Calculated properties

We ran DFT-r2SCAN on Zr3Se4 (space group P63/m, No. 176) and found that its mass density is 5.48 g/cc, its energy relative to competing phases is 20 meV/atom, its cohesive energy per atom is 5.44 eV per atom and its electronic DOS g(E_F) is 0.23 per eV per atom.
When Ca2Mn2CoSi3 (space group P4/nmm, No. 129) is calculated with DFT-r2SCAN, the mass density is 3.89 g/cc, the energy relative to competing phases is 26 meV/atom, the cohesive energy per atom is 4.17 eV per atom and the electronic DOS g(E_F) is 0.31 per eV per atom.
We ran PET-OMat-S (machine-learned potential) on TiWN (space group P3m1, No. 156) and found that its single-crystal elastic constant C44 is 92.25 GPa, its Poisson's ratio from the Hill-averaged bulk and shear moduli is 0.297, its aggregate compressional wave velocity V_P is 5.897 km/s, its polycrystalline shear wave velocity is 3.167 km/s and its Debye temperature from elastic constants is 456.6 K.
Experiment gives PbZrO3 (Pbam) a volume of 14.27 Å³/atom (100 K, diffraction). We ran DFT-r2SCAN on rhombohedral PbZrO3 (space group R3m) and found that its volume per atom is 14.7 Å³ per atom.
When Li4Hf16Pd17Sn17 (space group I-4) (element: Sn) is calculated with r²SCAN, calibrated, the ¹¹⁹Sn isomer shift is 1.49 mm/s.
In experiments on Nb (Im-3m), a = 3.302 Å and the density is 8.5 g/cm³ (298 K). We ran DFT-PBEsol on Nb and found that its unit cell dimension a is 3.274 angstrom, its mass density is 8.791 g/cc, its mean nearest-neighbour distance is 2.836 angstrom, its shortest center-to-vertex distance in the Nb coordination polyhedron is 2.836 angstrom and its longest Nb bond length in the first coordination shell is 2.836 angstrom.
When Se5S (space group P2/c, No. 13) is calculated with DFT-r2SCAN, the DOS effective mass of electrons m_de is 1.08 m0, the electron effective mass in the lightest direction is 0.22 m0, the electron effective mass in the heaviest direction is 4.60 m0, the interband spacing to the next-higher band at the electron band edge is 0.26 eV, the m*_DOS,h is 0.60 m0 and the m_h* along the lightest direction is 0.14 m0.
When In4Nb2O7 (space group P-3m1) is calculated with DFT-r2SCAN, the magnetic moment is 0.00 μB/atom.
When B2 TiRu (space group Pm-3m, No. 221) is calculated with PBEsol+SOC, the near-Fermi-level density of states (DOS, window half-width ≈ 0.2 eV) is 0.262 states/eV per atom and the ⟨v_F⟩ is 6.865 10⁵ m/s.
When NbRuNiAl (space group P4mm, No. 99) is calculated with DFT-PBEsol, the single-crystal elastic constant C13 is 187.6 GPa, the single-crystal elastic constant C33 is 251.6 GPa, the single-crystal elastic constant C44 is 89.87 GPa, the polarization-averaged intraband plasma energy is 4.715 eV, the intraband plasma energy for polarisation parallel to the basal plane is 4.822 eV and the intraband plasma energy for polarisation parallel to the c axis is 4.492 eV.
When GaBP2 (space group P3m1, No. 156) (biaxially strained by +1% in the (0001) plane) is calculated with PBEsol on HSE06 bands + spin-orbit coupling, the directionally averaged electron mobility at 300 K is 359.6 cm2/V·s, the average electron mobility μ_e parallel to the strain plane at 300 K is 369.3 cm2/V·s, the electron mobility perpendicular to the strained plane at 300 K is 340.2 cm2/V·s, the directionally averaged hole mobility at 300 K is 571.9 cm2/V·s, the average hole mobility in the strained plane at 300 K is 669.7 cm2/V·s and the p-type carrier mobility at 300 K, perpendicular to the plane of applied strain is 376.4 cm2/V·s.
As measured, HfSiO4 (amorphous) has a band gap of 6.0 eV. When HfSiO4 (space group I41/amd, No. 141) is calculated with DFT (LDA), the theoretical band gap is 5.36 eV.